Within HLE17, BaMg$_{2}$P$_{2}$ [P$\bar{3}$m1] is found to have a calculated band-gap energy of 1.88 eV.

Within DFT-r2SCAN, C$_{4}$Dy$_{4}$Ni$_{13}$ [Cmmm] is found to have an electron occupation of the 5d subshell per dysprosium atom of 2.3, a dysprosium 5d band centre (filled states only, Fermi level at zero) of -2.93 eV, an electron occupation of the 3d subshell per nickel atom of 8.8, a nickel 3d band centre (filled states only, Fermi level at zero) of -2.17 eV, an electron occupation of the 2p subshell per carbon atom of 3.5 and a carbon 2p band centre (filled states only, Fermi level at zero) of -5.61 eV.

MoSi2 on Ga2AsP(001) was studied in DFT-r2SCAN, where its specific interfacial energy equals 1.85 J m-2.

Within r²SCAN shifted to the HSE06 gap, silver arsenate (Ag$_{3}$AsO$_{4}$) [P$\bar{4}$3n] is found to have a long-wavelength refractive index of 2.10, a high-frequency relative permittivity of 4.40, a real refractive index (589 nm) of 2.15, a threshold energy for direct absorption of 1 per micrometer of 1.39 eV, a calculated absorption onset relative to the band gap of 0.14 eV and a threshold energy for direct absorption of 10 per micrometer of 3.69 eV.

Within DFT-r2SCAN, Ag$_{6}$Ga$_{8}$Zn [R$\bar{3}$] is found to have a volume of 17.9 Å^3/atom.

Within DFT-r2SCAN, CrGaNi$_{6}$ [P4/mmm] is found to have a magnetization M of 0.17 μB/atom.

SrMg11Cu [C2/m] was studied in DFT-r2SCAN, where its unscreened free-electron (Drude) plasma energy equals 4.82 eV, its smallest principal value of unscreened ħω_p equals 4.53 eV, its lowest-energy plasmon equals 10.58 eV, its Q$_{LSP}$ (−ε′/ε″) at 633 nm equals 1.6, its α$_{s}$ (opaque sample) equals 18 % and its T$_{vis}$ of a 10 nm film equals 25 %.

Within DFT-r2SCAN, Na$_{5}$CmO$_{4}$ [Immm] is found to have an enthalpy of formation of -1.89 eV per atom.

Within DFT-r2SCAN, Pd$_{7}$S$_{4}$ [P2$_{1}$2$_{1}$2] is found to have a free-carrier plasma frequency of 2.30 eV, a v$_{F}$,rms of 2.74 ×10⁵ m/s, a product of resistivity and mean free path of 27.8 ×10⁻¹⁶ Ω m², a minimum unscreened plasma frequency of 1.84 eV, a maximum plasma energy ħω_p of 2.87 eV and a resistivity–mean free path product along the best axis of 19.3 ×10⁻¹⁶ Ω m².

Ni$_{5}$Pr [P6/mmm] (biaxially strained by +2.4% in the (0001) plane, cell otherwise fixed) was studied in MGGAC (remark: doubtful), where its spin polarisation in the vicinity of the Fermi level equals -43.17 % and its largest local spin magnetic moment μ$_{spin}$ equals 1.854 μB.

Within DFT (LDA), chalcopyrite LiGaTe2 [I-42d] is found to have a CBM effective mass of 0.47 mₑ.

BiIrMgO$_{6}$ [P$\bar{3}$1c] (T = 300 K) was studied in DFT-r2SCAN, where its lattice thermal conductivity along the a axis equals 6.3 W m-1 K-1, its LTC along the b-axis equals 6.3 W m-1 K-1 and its lattice part of the thermal conductivity along c equals 2.6 W m-1 K-1.

CrO$_{48}$Sr$_{24}$W$_{7}$ [P$\bar{1}$] was studied in r²SCANh, where its volume equals 14.1 Å^3/atom.

Within DFT-r2SCAN, MgZn$_{5}$Zr$_{6}$ [Immm] is found to have an enthalpy of formation of -0.24 eV per atom.

Measurements on unstrained GeO2 (P3121) find a highest zone-centre phonon of 960 cm⁻¹ (Raman). Within DFT-PBEsol, quartz-type germanium dioxide (under biaxial strain of -3% in the (0001) plane) (remark: without LO-TO splitting) is found to have a top zone-centre optical mode of 897 cm^-1.

C$_{12}$H$_{10}$CuN$_{6}$O$_{3}$ [P$\bar{1}$] was studied in DFT-HSE06, where its largest sphere-integrated Cu moment magnitude equals 0.70 μB.